crystal; space group; system; method; remark; result; expt.
SnP3; R-3m; holes; HSE06+SOC; -; "thermopower at 300 K for a doping level of 1e+18 cm⁻³ 2 μV K⁻¹; thermopower at 300 K for a doping level of 1e+19 cm⁻³ 2 μV K⁻¹; thermopower at 300 K for a doping level of 1e+20 cm⁻³ 2 μV K⁻¹; thermopower at 300 K for a doping level of 1e+21 cm⁻³ 2 μV K⁻¹"; -
orthorhombic Y3Ni; No. 62; -; r2SCAN; metallic, and in good metals electrons carry most of the heat; "B/G 2.62; longitudinal elastic wave velocity (vl) 3.93 km s⁻¹; shear sound velocity 1.98 km s⁻¹; mean sound speed 2.22 km s⁻¹; θD 221 K; amorphous limit of the lattice thermal conductivity 0.49 W/(m K)"; Debye temperature = 219 K (cementite Fe3C-type orthorhombic, ceramic, calorimetric, low-temperature heat capacity fit)
orthorhombic BiSbS2O2; No. 63; -; PBEsol; -; calculated VBM–CBM gap 0.00 eV; -
tetragonal CsAgOsO4; No. 82; -; PBEsol; -; formation energy per atom -0.91 eV atom⁻¹; -